Calculations on spinel CdIn2O4 [Fd-3m] with r²SCAN+rVV10 yield a volume of 14 Å³/atom. Experimentally, it has a volume of 13.75 Å³/atom (diffraction). Calculations on hexagonal MgNa5 [P-62m] with DFT-PBEsol yield a density of 1.189 g/cm³, a mean distance to the nearest neighbour of 3.502 Å, a lattice constant a of 6.191 Å, a lattice constant c of 5.860 Å, a mean distance from Na to its 12 nearest neighbours of 3.584 Å and a mean distance from Mg to its 12 nearest neighbours of 3.557 Å. Calculations on RbCO2Cl [C2/m] with hybrid DFT (HSE06) yield a volume of 28 Å³/atom. Calculations on orthorhombic CdAg6Sb [Pmm2] with DFT (r2SCAN) yield a net magnetic moment of 0.0 μB/atom. Calculations on orthorhombic PbCsBr3 [Cmcm] with r²SCAN+rVV10 yield a mean electron effective mass of 0.66 m_e. Calculations on K2Si4O9 [C2] with DFT (r2SCAN) yield a formation energy of -2.8 eV/atom. Experiment gives K2Si4O9 (β) a formation enthalpy of -4330.4 kJ/mol (298 K). Calculations on tetragonal Ru2CaP2 [I4/mmm] with r²SCAN+rVV10 yield a density of 6.35 g/cm³, a cohesive energy of 5.56 eV/atom and a states at Fermi level of 0.25 per eV per atom. With r²SCAN+rVV10, we obtain for cubic RaLiBr3 [Pm-3m] a formation energy of -2.2 eV/atom. With hybrid DFT (HSE06), we obtain for orthorhombic Cs2Te3 [Immm] a calculated band gap of 1.3 eV. Calculations on cubic ordered CdTe0.75S0.25 [P-43m] with DFT-PBE yield a calculated band gap of 0.5 eV. With DFT (r2SCAN), we obtain for tetragonal CdHgMg [I4mm] a formation energy of -0.1 eV/atom. Calculations on rhombohedral RhAg3Cl6 [R-3] with DFT (r2SCAN) yield a net magnetic moment of 0.0 μB/atom. Calculations on CuS2 [P-421m] with r²SCAN+rVV10 yield a volume of 18 Å³/atom. Experimentally, CuS2 (P21) has a volume of 15.50 Å³/atom (293 K, diffraction). With r²SCAN+U, we obtain for orthorhombic AlFeBeO4 [Imma] a shear modulus of 133 GPa and a Young's modulus of 328 GPa. With DFT (r2SCAN), we obtain for rhombohedral Ba3Sb4O13 [R3m] a volume of 15 Å³/atom. Calculations on AuO [P21/c] with DFT (r2SCAN) yield a calculated least direct gap of 0.66 eV. With DFT (r2SCAN), we obtain for orthorhombic Os2TcZr3 [Immm] a density of 11.89 g/cm³, an energy above competing phases of -4 meV/atom, a cohesive energy of 7.19 eV/atom and a states at Fermi level of 0.30 per eV per atom. With RPBE, we obtain for a substitutional Al impurity at the Ga site in rhombohedral ZnGaInO4 [R3m] (substitution level 1/4) a calculated widest gap near the Fermi level of 1.355 eV and a calculated gap between filled and empty levels of 1.355 eV. Experiment gives undoped ZnGaInO4 (R-3m) a band gap of 3.5 eV (single crystal). Calculations on triclinic Zn5ClO31N9 [P1] with r²SCAN+rVV10 yield a volume of 11 Å³/atom. With DFT (r2SCAN), we obtain for triclinic LiPHF5 [P1] a formation energy of -2.5 eV/atom. With DFT (r2SCAN), we obtain for cubic Tc3UC [Pm-3m] a volume of 14 Å³/atom. With DFT-PBEsol, we obtain for RbLi4La [P6/mmm] (-3% uniaxial strain along [0001]) a calculated band gap of 0.0 eV. With DFT-PBE, we obtain for hexagonal V5Ge3B [P6_3/mcm] a net magnetic moment of 0.0 μB/atom. With DFT (r2SCAN), we obtain for NaRa3 [P63/mmc] a volume of 66 Å³/atom. With r²SCAN+rVV10, we obtain for orthorhombic CuCsO [Cmcm] a formation energy of -1.1 eV/atom. Calculations on monoclinic OsNiNa2O6 [P2_1/c] with r²SCAN+rVV10 yield a density of 6.19 g/cm³, an energy above competing phases of -1 meV/atom and a cohesive energy of 4.69 eV/atom. With r²SCAN+rVV10, we obtain for Rb2HfI6 [P4/mnc] a net magnetic moment of 0.0 μB/atom. With DFT (r2SCAN), we obtain for monoclinic BiAsO4 [P2_1/m] a density of 6.48 g/cm³ and a cohesive energy of 4.17 eV/atom. In the lab, BiAsO4 (phase not stated) shows a density of 7.14 g/cm³. Calculations on trigonal HfSiC2 [P3m1] (external pressure of 6 GPa) with DFT-PBEsol yield a lattice constant a of 3.323 Å, a lattice constant c of 5.245 Å, a density of 7.633 g/cm³, a mean distance to the nearest neighbour of 1.925 Å, a shortest distance from C to its first shell of neighbours of 1.836 Å and a longest distance from C to its first shell of neighbours of 2.201 Å. Calculations on Laves phase Ir3Mg2Si with linear response in PBEsol yield an electron-phonon coupling λ of 1.26. With DFT-PBE, we obtain for tetragonal TaLaO4 [I4_1/a] a calculated least direct gap of 4.73 eV. Calculations on orthorhombic Gd2B3 [Cmcm] with DFT (r2SCAN) yield a density of 7.88 g/cm³, a cohesive energy of 5.76 eV/atom and a states at Fermi level of 0.41 per eV per atom.